{"compound": "cubic SrSnO3", "space_group": "Pm-3m", "lab value": "SrSnO3 (Pnma): volume 13.07 Å³/atom (diffraction)", "method": "HSE06", "atomic volume [Å³ per atom]": 13}
{"compound": "Ba4BiTeSBr", "space_group": "I-4m2", "method": "MACE-MPA-0 (machine-learned potential)", "atomic volume [Å³ per atom]": 41}
{"compound": "CrMoAu10", "space_group": "C2/m", "method": "PET-OMat-S (machine-learned potential)", "atomic volume [Å³ per atom]": 17}
{"compound": "NaCl-type indium monotelluride", "lab value": "volume 29.22 Å³/atom (diffraction)", "method": "vdW-DF-cx", "atomic volume [Å³ per atom]": 30}
{"compound": "MoP₂ (molybdenum diphosphide)", "space_group": "C2/m, no. 12", "system": "(001) plane strained biaxially by -1.5%", "method": "HISS", "atomic volume [Å³ per atom]": 14}
{"compound": "Ga₈TeSe₄S₃", "space_group": "P3m1, no. 156", "system": "P = 4 GPa", "method": "SevenNet-0+D3(BJ) (machine-learned potential)", "atomic volume [Å³ per atom]": 22}
{"compound": "Ti₆MoRu₅", "space_group": "Immm, no. 71", "method": "r2SCAN", "atomic volume [Å³ per atom]": 15}
{"compound": "hcp yttrium", "lab value": "volume 33.01 Å³/atom (diffraction)", "method": "rev-vdW-DF2", "atomic volume [Å³ per atom]": 32}
{"compound": "Y₃RuSn₃", "space_group": "C2/m, no. 12", "method": "r2SCAN", "atomic volume [Å³ per atom]": 25}
{"compound": "MgV₂(PO₄)₂", "space_group": "C2/c, no. 15", "method": "r²SCAN+U", "atomic volume [Å³ per atom]": 11}
{"compound": "antiperovskite tetracobalt nitride", "method": "r2SCAN", "atomic volume [Å³ per atom]": 10}
{"compound": "Na₂Ga₂Te₃Se", "space_group": "C2, no. 5", "method": "r²SCAN+rVV10", "atomic volume [Å³ per atom]": 31}
{"compound": "schafarzikite-type zinc antimonite", "lab value": "volume 15.28 Å³/atom (diffraction)", "method": "r2SCAN", "atomic volume [Å³ per atom]": 16}
{"compound": "RbAgIrF₆", "space_group": "C2, no. 5", "method": "r2SCAN", "atomic volume [Å³ per atom]": 19}
{"compound": "LaZrTa₃O₁₁", "space_group": "C222₁, no. 20", "method": "r2SCAN", "atomic volume [Å³ per atom]": 13}
{"compound": "Ba₃La", "space_group": "Cmmm, no. 65", "method": "PBEsol", "atomic volume [Å³ per atom]": 50}